Simulation summary

- cubic MgZrF<sub>6</sub>, Nb<sub>Zr</sub> center, 1 in 4: M05-2X (remark: doubtful) calculated widest DOS gap near the Fermi level E<sub>F</sub> 6.039 eV
- HgZn<sub>3</sub>STe<sub>3</sub> [No. 156]: r2SCAN0 calculated widest DOS gap near the Fermi level E<sub>F</sub> 1.373 eV, calculated gap between the highest occupied and lowest unoccupied levels 1.373 eV
- beta-GaTe, Ta<sub>Te</sub> center, 1 in 16: HSE06+D3(BJ) calculated widest DOS gap near the Fermi level E<sub>F</sub> 0.435 eV, calculated gap between the highest occupied and lowest unoccupied levels 0.000 eV; vs experiment: GaTe (P63/mmc): smallest direct gap = 1.45 eV (film, optical transmission)
- Ag<sub>2</sub>HgSiSe<sub>3</sub>Te [No. 8]: B3LYP calculated widest DOS gap near the Fermi level E<sub>F</sub> 1.013 eV, calculated gap between the highest occupied and lowest unoccupied levels 1.013 eV
- CaSnS<sub>2</sub> [No. 129]: HSE06 (remark: doubtful: the k-points may have missed a band edge, or a crossing of bands) calculated widest DOS gap near the Fermi level E<sub>F</sub> 0.880 eV, calculated gap between the highest occupied and lowest unoccupied levels 0.880 eV
- CsCrP<sub>2</sub>S<sub>7</sub> [No. 5], As<sub>S</sub> center (site 1 of 4), 1 in 28: r2SCAN calculated widest DOS gap near the Fermi level E<sub>F</sub> 0.938 eV, calculated gap between the highest occupied and lowest unoccupied levels 0.892 eV
- PbN₃Cl [P2₁/m], S_Cl center, 1 in 6: DD-r2SCANH (remark: doubtful: the run may have ended in a false, metastable or unconverged electronic or spin state) calculated widest DOS gap near the Fermi level E<sub>F</sub> 3.484 eV, calculated gap between the highest occupied and lowest unoccupied levels 0.000 eV
- SrSc2Te4 [P21/m]: HLE17 calculated widest DOS gap near the Fermi level E<sub>F</sub> 0.537 eV, calculated gap between the highest occupied and lowest unoccupied levels 0.537 eV
- Ba<sub>2</sub>SiSe<sub>4</sub> [No. 11], Rb<sub>Ba</sub> center (11-fold site), 6.25% Rb: PBEsol calculated widest DOS gap near the Fermi level E<sub>F</sub> 2.029 eV, calculated gap between the highest occupied and lowest unoccupied levels 0.000 eV
- WO3 [P4/nmm], Se substituting for W, 1 in 8: sX-LDA calculated widest DOS gap near the Fermi level E<sub>F</sub> 2.287 eV, calculated gap between the highest occupied and lowest unoccupied levels 2.287 eV; vs experiment: WO3 (P21/c): band gap = 2.7 eV (n-type)
- Ca<sub>2</sub>Ga<sub>2</sub>O<sub>5</sub> [No. 46], Al<sub>Ga</sub> center (6-fold site), 1 in 8: RS-DDH calculated widest DOS gap near the Fermi level E<sub>F</sub> 5.218 eV, calculated gap between the highest occupied and lowest unoccupied levels 5.218 eV
- pyrite-type GeN<sub>2</sub>: PBEsol+D3 calculated widest DOS gap near the Fermi level E<sub>F</sub> 2.628 eV, calculated gap between the highest occupied and lowest unoccupied levels 2.628 eV
- TiO<sub>2</sub>(B): PBEsol calculated widest DOS gap near the Fermi level E<sub>F</sub> 2.808 eV, calculated gap between the highest occupied and lowest unoccupied levels 2.808 eV; vs experiment: band gap = 3.0 eV (TiO2 (B), n-type)
- Mg<sub>3</sub>N<sub>2</sub> [No. 206], Ni<sub>Mg</sub> center, 1 in 24: HSE06 calculated widest DOS gap near the Fermi level E<sub>F</sub> 2.385 eV, calculated gap between the highest occupied and lowest unoccupied levels 2.385 eV, net spin magnetization integrated over the cell 2 μ_B, largest local spin magnetic moment μ<sub>spin</sub> 1.604 μ_B; vs experiment: undoped Mg3N2 (Ia-3): band gap = 2.8 eV
- CoAsO<sub>4</sub> [No. 30], Sn<sub>As</sub> center, 1 in 4: HSE06 (remark: doubtful) calculated widest DOS gap near the Fermi level E<sub>F</sub> 1.767 eV
- SrSn<sub>4</sub>Se<sub>5</sub> [No. 12], As<sub>Se</sub> center (site 2 of 3), 1 in 15: HSE06 (remark: doubtful: the cells may differ in a second way, such as a distortion that only some of them made, so their differences needn't come from the stated change) calculated widest DOS gap near the Fermi level E<sub>F</sub> 0.449 eV